When rock-salt BaO (external pressure of 8 GPa) is calculated with PBEsol (remark: without LO-TO splitting), the ω_max(Γ) is 126 cm⁻¹. As measured, BaO (Fm-3m) at ambient pressure has a highest zone-centre phonon of 146 cm⁻¹ (infrared TO mode).
We ran r2SCAN+U on CoFe3(PO4)4 (Pm) and found that its bulk modulus B_0 is 61 GPa.